compound & space group & case & method & remark & result & lab value \\
\hline
Pd & Fm-3m & W substituting for Pd, 1 in 27 & r2SCAN meta-GGA & - & unit-cell parameter a 3.906 angstrom; avg. dopant–NN distance (12 neighbors) 2.714 angstrom; relative variation of the volume per atom -0.040 % & - \\
WZrO5 & P2_1/c & - & r2SCAN meta-GGA & - & magnetization M 0.00 μB/atom & - \\
SbSe2(3 1 -2) surface & C2/m & terminated by Se over Se, Se and SbSe, from the bulk band edges & r²SCAN+rVV10 & - & surface electron affinity χ 4.14 eV & - \\
PbIn4Sr3 & Cmcm & - & HSE06 with spin–orbit coupling & - & intrinsic thermopower at 300 K with a scattering rate proportional to the density of states 25 uV/K; intrinsic thermopower at 600 K with a scattering rate proportional to the density of states 35 uV/K; intrinsic thermopower at 900 K with a scattering rate proportional to the density of states 34 uV/K & - \\
Sr3BaCl4I4 & I4mm & cell parameters taken from BaSr3Cl4Br4 & r2SCAN meta-GGA & - & calculated direct gap E_g,dir 2.989 eV & - \\
cristobalite-type boron arsenate & - & - & r2SCAN meta-GGA & - & heat of formation -1.82 eV per atom & - \\
WMnPd6 & P4/mmm & - & r2SCAN meta-GGA & - & W-5d N(E_F) per eV per W atom 1.21; Mn-3d N(E_F) per eV per Mn atom 0.037; Pd-4d N(E_F) per eV per Pd atom 0.13 & - \\
InSc2N & R-3m & - & SevenNet-0 (machine-learned potential) & without LO-TO splitting & highest Γ-point phonon frequency 444 cm^-1 & - \\
palladium sulfate & P4_2/m & absolute temperature 300 K & r2SCAN meta-GGA & - & cubic anharmonicity of the forces at classical thermal amplitudes as a percentage of the harmonic term 14; four-phonon percentage of the total scattering rate of heat-carrying phonons 14; percentage of lattice thermal conductivity from wave-like tunnelling 1 & - \\
AuPtCa & Imma & - & r2SCAN meta-GGA & - & principal EFG component V_zz at the Ca site 0.34 ×10²¹ V/m²; asymmetry parameter η of the Ca EFG tensor 0.58; magnitude of the Ca quadrupole coupling constant 0.331 MHz; highest zero-field quadrupole resonance frequency of the Ca nuclei 0.069 MHz & - \\
sulvanite copper niobium sulfide & - & W(Nb) defect, growth conditions most conducive to defect formation & r²SCAN with HSE06 band edges & - & defect formation enthalpy with the Fermi energy at midgap 0.30 eV & - \\
C20H18N2O8 & P-1 & - & r²SCAN+rVV10 & - & nearest-neighbour H–O distance 1.04 angstrom; nearest-neighbour H–N distance 1.05 angstrom; nearest-neighbour C–H distance 1.08 angstrom; nearest-neighbour C–O distance 1.22 angstrom; shortest C–C distance 1.34 angstrom & - \\
Fm-3m Ni(100)/I4/mmm Sr2TiO4(001) & - & - & r²SCAN+rVV10 & this method failed a lab check: work of separation & work of separation per unit area 1.23 J m⁻² & - \\
Fd-3m SrPd2(110)/Pnma CaZrO3(100) Schottky contact & - & - & r²SCAN+rVV10 with HSE06 band edges & this method failed a lab check: a barrier's change between two metals on one substrate & n-SBH 1.24 eV; p-SBH 4.40 eV & - \\
ZnNa2Ge2Se6 & I4/mcm & - & HSE06+D3 & - & unit-cell parameter a 7.574 angstrom; c-axis length 18.552 angstrom & a = 7.757, c = 18.734 Å (293 K, diffraction) \\
Pt2PdCa2 & Immm & - & r2SCAN meta-GGA & - & ħω_p (intraband, unscreened) 3.69 eV; minimum Drude plasma frequency over polarization directions 2.82 eV; energy of the lowest plasmon mode 9.24 eV; plasmonic quality factor −ε_1/ε_2 at 633 nm 0.10; solar absorptivity of the opaque material 48 %; daylight transmittance of a 10 nm film 42 % & - \\
Nb3TaTi & C2/m & - & r2SCAN meta-GGA & - & elastic constant C11 236 GPa; elastic constant C12 137 GPa; elastic constant C13 134 GPa; elastic constant C22 223 GPa; elastic constant C23 138 GPa; elastic constant C33 224 GPa & - \\
Ir2NiSr2 & Immm & - & r2SCAN meta-GGA & metallic, and in good metals electrons carry most of the heat & K/μ 2.35; longitudinal elastic wave velocity (v_l) 3.97 km/s; transverse wave speed c_T 2.07 km/s; Debye sound velocity v_D 2.31 km/s; characteristic Debye temperature Θ 246 K; minimum lattice thermal conductivity κ_min 0.58 W m-1 K-1 & - \\
wurtzite beryllium oxide & - & P(O) defect, 1 out of 36 & DFT (PBEsol) & - & substitutional energy 10.86 eV & - \\
ZnAlAsSe & R3m & - & HISS & - & calculated E_g 2.85 eV & - \\
1T-hafnium disulfide & - & - & MN12-SX & - & calculated E_g 2.08 eV & band gap 2.06 eV (an indirect gap, at 20 K, by optical transmittance and thermoreflectance, on a single crystal) \\
Fe2AgSr3O8 & Pmm2 & - & r²SCAN+U & - & resistivity–mean free path product along the worst axis 101 ×10⁻¹⁶ Ω m² & - \\
VPt2S6 & P-1 & absolute temperature 300 K & r²SCAN+rVV10 & - & frequency at 50% cumulative lattice thermal conductivity for 100 nm grains 42 cm^-1; frequency at 90% cumulative lattice thermal conductivity for 100 nm grains 107 cm^-1 & - \\
Ag2CdSiSe2S2 & Fmm2 & holes & r²SCAN with spin–orbit coupling & The undoped crystal's own electrons and holes change the coefficient by 10 μV/K or more up to 10¹⁸ per cm³ at 900 K, and the second set's often at heavier doping and lower temperature too. Those values hang on the gap, and on giving electrons and holes the same relaxation time. r2SCAN usually makes a gap too narrow. HSE06 gives these bands a gap of 1.54 eV & Seebeck coefficient (1e+18 cm⁻³ doping, 900 K) 568 uV/K; Seebeck coefficient (1e+19 cm⁻³ doping, 900 K) 506 uV/K; Seebeck coefficient (1e+20 cm⁻³ doping, 900 K) 312 uV/K; Seebeck coefficient (1e+21 cm⁻³ doping, 900 K) 134 uV/K & - \\
TiPu2Na2Se6 & C2/m & - & r²SCAN+rVV10 & - & spontaneous magnetization 0.40 T; spin polarization P at the Fermi energy 100 % & - \\
V2P4S13 & P-1 & at 300 K & r²SCAN+rVV10 & - & cubic anharmonicity of the forces at classical thermal amplitudes as a percentage of the harmonic term 16; four-phonon percentage of the total scattering rate of heat-carrying phonons 16; percentage of lattice thermal conductivity from wave-like tunnelling 12 & - \\
AgAsS & Pnma & - & r2SCAN meta-GGA & - & K/μ 4.06; longitudinal elastic wave velocity (v_l) 3.73 km/s; transverse wave speed c_T 1.61 km/s; Debye sound velocity v_D 1.82 km/s; characteristic Debye temperature Θ 189 K; minimum lattice thermal conductivity κ_min 0.47 W m-1 K-1 & - \\
C3H9Br2IS & C2/c & - & r2SCAN meta-GGA & without LO-TO splitting & highest Γ-point phonon frequency 3168 cm^-1 & - \\
BiAlCdTe & R3m & - & HSE06 with spin–orbit coupling & - & largest principal hole effective mass 0.75 m_e; m_h* (DOS) 0.13 m_e; hole effective density of states (Nv) at 300 K 1.2e+18 cm^-3 & - \\
LaRb3P2S8 & P2_1 & - & r²SCAN+rVV10 & - & V/N 27.0 Å3/atom & - \\
GaZn3La2Ge4 & P-4m2 & neutral V(La) defect, 30-atom simulation cell & DFT (PBEsol) & - & DOS within ~0.4 eV of E_F 0.307 states/eV per atom & - \\
SrY4Mg5 & P4/mmm & - & r2SCAN meta-GGA & - & principal EFG component V_zz at the Sr site -4.68 ×10²¹ V/m²; asymmetry parameter η of the Sr EFG tensor 0.00; magnitude of the Sr quadrupole coupling constant 34.5 MHz; highest zero-field quadrupole resonance frequency of the Sr nuclei 5.75 MHz & - \\